At the r2SCAN+rVV10 level, Nb5VTe4 (space group P4/mmm) (remark: the magnetic order is undecided) shows a maximum local magnetic moment of 0.37 μB, a magnetization of 0.00 T, an absolute DOS spin polarization at EF of 0.0 % and an energy change from FM to the most stable non-FM ordering of -1.2 meV per magnetic atom.
According to r2SCAN, EuPtIn2 (space group Cmcm) has a maximum local magnetic moment of 6.79 μB, a magnetization of 0.88 T, an absolute DOS spin polarization at EF of 44 % and an energy change from FM to the most stable non-FM ordering of 10 meV per magnetic atom.
At the r2SCAN level, U9B2N9 (space group P3m1) (remark: the magnetic order is undecided) shows a maximum local magnetic moment of 1.59 μB, a magnetization of 0.61 T, an absolute DOS spin polarization at EF of 59 % and an energy change from FM to the most stable non-FM ordering of 0.0 meV per magnetic atom.
At the r2SCAN level, TlFeSe2 (space group I-42d) shows a maximum local magnetic moment of 3.41 μB, a magnetization of 0.00 T and an energy change from FM to the most stable non-FM ordering of -480.1 meV per magnetic atom. In experiments on TlFeSe2 (C2/m), the ordered moment is 2.1 μB (powder, for Fe, neutron diffraction).
At the r2SCAN+U level, MgMnO2 (space group P4/mmm) shows a maximum local magnetic moment of 4.19 μB, a magnetization of 0.00 T and an energy change from FM to the most stable non-FM ordering of -77 meV per magnetic atom.
According to r2SCAN, Mn2BiSb (space group P6_3/mmc) has a maximum local magnetic moment of 4.17 μB, a magnetization of 1.00 T, an absolute DOS spin polarization at EF of 73 % and an energy change from FM to the most stable non-FM ordering of 75.6 meV per magnetic atom.
At the r2SCAN level, Eu2NiWO6 (space group I4/m) shows a maximum local magnetic moment of 6.63 μB, a magnetization of 1.16 T and an energy change from FM to the most stable non-FM ordering of -13 meV per magnetic atom.
According to r2SCAN, Mn2Pt (space group Pnma) has a maximum local magnetic moment of 3.91 μB, a magnetization of 0.05 T, an absolute DOS spin polarization at EF of 25 % and an energy change from FM to the most stable non-FM ordering of -188 meV per magnetic atom.
According to r2SCAN, TiV2O6 (space group P4_2/mnm) has a maximum local magnetic moment of 0.82 μB and a magnetization of 0.26 T.
According to r2SCAN+U, KMnSi2O6 (space group C2/c) has a maximum local magnetic moment of 3.39 μB, a magnetization of 0.41 T and an energy change from FM to the most stable non-FM ordering of 2 meV per magnetic atom.
At the r2SCAN level, Gd3WO6Cl3 (space group P6_3/m) (remark: the magnetic order is undecided) shows a maximum local magnetic moment of 6.88 μB, a magnetization of 1.28 T and an energy change from FM to the most stable non-FM ordering of 0.0 meV per magnetic atom.
At the r2SCAN level, Li3V5O8 (space group R-3m) (remark: the magnetic order is undecided) shows a maximum local magnetic moment of 1.80 μB, a magnetization of 0.13 T, an absolute DOS spin polarization at EF of 11 % and an energy change from FM to the most stable non-FM ordering of -205 meV per magnetic atom.